r²SCAN predicts that rhombohedral Na₃VO₃S (No. 161) (at 300 K) has a lattice thermal conductivity of 1.2 W/(m K), an isotopically pure lattice thermal conductivity of 1.2 W/(m K), a lattice thermal conductivity in 100 nm grains of 1.1 W/(m K), a lattice thermal diffusivity of 0.56 mm²/s, an isochoric heat capacity of 2.15 MJ/(m³ K) and a heat capacity weighted anharmonic linewidth percent of frequency of 6.4. r²SCAN predicts that Sr4N2Se (Cmcm) (at 300 K) has a lattice thermal conductivity of 1.3 W/(m K), an isotopically pure lattice thermal conductivity of 1.3 W/(m K), a lattice thermal conductivity in 100 nm grains of 1.2 W/(m K), a lattice thermal diffusivity of 0.84 mm²/s, an isochoric heat capacity of 1.60 MJ/(m³ K) and a heat capacity weighted anharmonic linewidth percent of frequency of 6.2. r²SCAN predicts that beta-Ga₂O₃ (No. 12) (at 300 K) has a lattice thermal conductivity (a) of 14 W/(m K), a lattice thermal conductivity (b) of 22 W/(m K) and a lattice thermal conductivity (c) of 16 W/(m K). Experimentally, it has a thermal conductivity of 21 W/(m K) (β). r²SCAN gives spinel Si₃N₄ (at 600 K) a lattice thermal conductivity of 44 W/(m K), an isotopically pure lattice thermal conductivity of 44 W/(m K), a lattice thermal conductivity in 100 nm grains of 25 W/(m K), a lattice thermal diffusivity of 10 mm²/s, an isochoric heat capacity of 4.17 MJ/(m³ K) and a heat capacity weighted anharmonic linewidth percent of frequency of 0.77. r2SCAN+U predicts that MgFeInO4 (Imma) (at 600 K) has a lattice thermal conductivity (a) of 8.4 W/(m K), a lattice thermal conductivity (b) of 9.3 W/(m K) and a lattice thermal conductivity (c) of 8.3 W/(m K). r²SCAN gives cubic AlCr₄Se₈ (No. 216) (at 300 K) (remark: metallic, and in good metals electrons carry most of the heat; the lattice part leaves out scattering by electrons, so may be too high) a lattice thermal conductivity of 6.3 W/(m K), an isotopically pure lattice thermal conductivity of 6.4 W/(m K), a lattice thermal conductivity in 100 nm grains of 3.3 W/(m K), a lattice thermal diffusivity of 3.5 mm²/s, an isochoric heat capacity of 1.78 MJ/(m³ K) and a heat capacity weighted anharmonic linewidth percent of frequency of 0.71. r²SCAN predicts that LuBiO3 (R3c) (at 300 K) has a lattice thermal conductivity of 3.5 W/(m K), an isotopically pure lattice thermal conductivity of 3.5 W/(m K), a lattice thermal conductivity in 100 nm grains of 2.5 W/(m K), a lattice thermal diffusivity of 1.5 mm²/s, an isochoric heat capacity of 2.29 MJ/(m³ K) and a heat capacity weighted anharmonic linewidth percent of frequency of 4.1. r²SCAN predicts that trigonal K₂PdF₆ (No. 164) (at 300 K) has a lattice thermal conductivity of 1.1 W/(m K), an isotopically pure lattice thermal conductivity of 1.1 W/(m K), a lattice thermal conductivity in 100 nm grains of 1.0 W/(m K), a lattice thermal diffusivity of 0.45 mm²/s, an isochoric heat capacity of 2.44 MJ/(m³ K) and a heat capacity weighted anharmonic linewidth percent of frequency of 6.8. r2SCAN+U gives trigonal MnGeTeO₆ (No. 149) (at 300 K) a lattice thermal conductivity of 11 W/(m K), an isotopically pure lattice thermal conductivity of 11 W/(m K), a lattice thermal conductivity in 100 nm grains of 6.9 W/(m K), a lattice thermal diffusivity of 4.0 mm²/s, an isochoric heat capacity of 2.62 MJ/(m³ K) and a heat capacity weighted anharmonic linewidth percent of frequency of 1.2. r2SCAN+rVV10 predicts that triclinic Al₂Si₄O₁₀(O₂) (No. 2) (at 300 K) has a lattice thermal conductivity (a) of 27 W/(m K), a lattice thermal conductivity (b) of 28 W/(m K) and a lattice thermal conductivity (c) of 3.1 W/(m K). r²SCAN predicts that tetragonal CaZr(AsO₄)₂ (No. 119) (at 300 K) has a lattice thermal conductivity (a) of 7.7 W/(m K), a lattice thermal conductivity (b) of 7.7 W/(m K) and a lattice thermal conductivity (c) of 12 W/(m K). r²SCAN gives monoclinic AgRu(PO₄)₂ (No. 12) (at 300 K) a lattice thermal conductivity of 3.0 W/(m K), an isotopically pure lattice thermal conductivity of 3.0 W/(m K), a lattice thermal conductivity in 100 nm grains of 2.6 W/(m K), a lattice thermal diffusivity of 1.3 mm²/s, an isochoric heat capacity of 2.22 MJ/(m³ K) and a heat capacity weighted anharmonic linewidth percent of frequency of 2.9. r2SCAN+U gives tetragonal Sr₃Fe₂O₄Cl₂ (No. 139) (at 300 K) a lattice thermal conductivity of 3.4 W/(m K), an isotopically pure lattice thermal conductivity of 3.4 W/(m K), a lattice thermal conductivity in 100 nm grains of 2.9 W/(m K), a lattice thermal diffusivity of 1.6 mm²/s, an isochoric heat capacity of 2.20 MJ/(m³ K) and a heat capacity weighted anharmonic linewidth percent of frequency of 3.0. r2SCAN+rVV10 predicts that KMgBi (P4/nmm) (at 300 K) has a lattice thermal conductivity (a) of 4.1 W/(m K), a lattice thermal conductivity (b) of 4.1 W/(m K) and a lattice thermal conductivity (c) of 1.3 W/(m K). Measurements on it find a thermal conductivity of 3.4 W/(m K) (single crystal, in the basal plane, 300 K, steady-state heater and sink) and a thermal conductivity of 0.929 W/(m K) (single crystal, along c, 300 K, steady-state heater and sink). r2SCAN+rVV10 gives monoclinic TeSe₂ (No. 5) (at 300 K) a lattice thermal conductivity (a) of 1.1 W/(m K), a lattice thermal conductivity (b) of 1.5 W/(m K) and a lattice thermal conductivity (c) of 3.7 W/(m K). r²SCAN predicts that Ag2Al2SeS3 (C2) (at 300 K) has a lattice thermal conductivity of 0.87 W/(m K), an isotopically pure lattice thermal conductivity of 0.87 W/(m K), a lattice thermal conductivity in 100 nm grains of 0.73 W/(m K), a lattice thermal diffusivity of 0.52 mm²/s, an isochoric heat capacity of 1.68 MJ/(m³ K) and a heat capacity weighted anharmonic linewidth percent of frequency of 4.4. r²SCAN gives calcite-type AlBO₃ (at 300 K) a lattice thermal conductivity of 44 W/(m K), an isotopically pure lattice thermal conductivity of 45 W/(m K), a lattice thermal conductivity in 100 nm grains of 29 W/(m K), a lattice thermal diffusivity of 15 mm²/s, an isochoric heat capacity of 2.91 MJ/(m³ K) and a heat capacity weighted anharmonic linewidth percent of frequency of 0.55. r2SCAN+rVV10 predicts that hexagonal Cs₆K₃AlSb₄ (No. 194) (at 300 K) has a lattice thermal conductivity of 0.50 W/(m K), an isotopically pure lattice thermal conductivity of 0.50 W/(m K), a lattice thermal conductivity in 100 nm grains of 0.42 W/(m K), a lattice thermal diffusivity of 0.52 mm²/s, an isochoric heat capacity of 0.96 MJ/(m³ K) and a heat capacity weighted anharmonic linewidth percent of frequency of 2.9. r2SCAN+rVV10 predicts that tetragonal MnInAlTe₄ (No. 82) (at 600 K) has a lattice thermal conductivity of 1.6 W/(m K), an isotopically pure lattice thermal conductivity of 1.6 W/(m K), a lattice thermal conductivity in 100 nm grains of 1.1 W/(m K), a lattice thermal diffusivity of 1.3 mm²/s, an isochoric heat capacity of 1.23 MJ/(m³ K) and a heat capacity weighted anharmonic linewidth percent of frequency of 3.1. r²SCAN predicts that orthorhombic TiSn₃O₈ (No. 71) (at 300 K) has a lattice thermal conductivity (a) of 26 W/(m K), a lattice thermal conductivity (b) of 20 W/(m K) and a lattice thermal conductivity (c) of 18 W/(m K). r²SCAN predicts that triclinic Ni₂GaSeS₂ (No. 1) (at 600 K) has a lattice thermal conductivity (a) of 1.8 W/(m K), a lattice thermal conductivity (b) of 1.7 W/(m K) and a lattice thermal conductivity (c) of 1.8 W/(m K). r2SCAN+U gives monoclinic SrVO₃ (No. 11) (at 300 K) a lattice thermal conductivity of 4.7 W/(m K), an isotopically pure lattice thermal conductivity of 4.7 W/(m K), a lattice thermal conductivity in 100 nm grains of 3.2 W/(m K), a lattice thermal diffusivity of 2.2 mm²/s, an isochoric heat capacity of 2.13 MJ/(m³ K) and a heat capacity weighted anharmonic linewidth percent of frequency of 3.0. r²SCAN predicts that rhombohedral Ca₃UO₆ (No. 148) (at 300 K) has a lattice thermal conductivity (a) of 6.3 W/(m K), a lattice thermal conductivity (b) of 6.3 W/(m K) and a lattice thermal conductivity (c) of 6.0 W/(m K). r²SCAN predicts that monoclinic SiPN₃ (No. 4) (at 300 K) has a lattice thermal conductivity (a) of 110 W/(m K), a lattice thermal conductivity (b) of 120 W/(m K) and a lattice thermal conductivity (c) of 110 W/(m K).